First-principles data

| compound | space group | method | average volume per atom [Å³ per atom] | experimental value |
|---|---|---|---|---|
| thallium(I) bromide | #194 | r2SCAN+rVV10 | 36 | TlBr (Pm-3m): volume 31.52 Å³/atom (diffraction) |